{"compound": "KCuS", "space_group": "Pnma", "method": "r2SCAN meta-GGA", "mass density [g cm⁻³]": 2.54, "ΔE vs. competing phases [meV per atom]": -7, "crystal binding energy relative to isolated atoms [eV atom⁻¹]": 3.43}
{"compound": "ThPo", "space_group": "P-6m2", "method": "r²SCAN+rVV10", "mass density [g cm⁻³]": 10.97, "crystal binding energy relative to isolated atoms [eV atom⁻¹]": 5.28, "density of states at the Fermi level [per eV per atom]": 0.263}
{"compound": "ordered W0.5Mo0.5N", "space_group": "P3m1", "method": "GGA-PBE", "density of states within about 0.4 eV of the Fermi energy [states/eV per atom]": 0.386}
{"compound": "Hf3Ir3Ge2Sb", "space_group": "P-62m", "method": "r2SCAN meta-GGA", "calculated VBM–CBM gap [eV]": 0.0}
{"compound": "BeZr6Cl12", "space_group": "R-3", "method": "r²SCAN+rVV10", "formation energy from the elements [eV atom⁻¹]": -2.0}
{"compound": "LiBaBO3", "space_group": "P2_1/c", "observed": "volume 12.03 Å³/atom (diffraction)", "method": "r2SCAN meta-GGA", "atomic volume [Å^3/atom]": 13}
{"compound": "2H-SnS2", "space_group": "P-3m1", "system": "sheet, 1 layer", "observed": "bulk SnS2 (CdI2 type, P-3m1): smallest direct gap 2.88 eV (single crystal, forbidden direct transitions, optical absorption)", "method": "PBE+D3(BJ)", "calculated direct gap Eg,dir [eV]": 1.834}
{"compound": "K2MgSbI", "space_group": "P4/nmm", "method": "optB86b-vdW", "mass density [g cm⁻³]": 3.24, "ΔE vs. competing phases [meV per atom]": 21}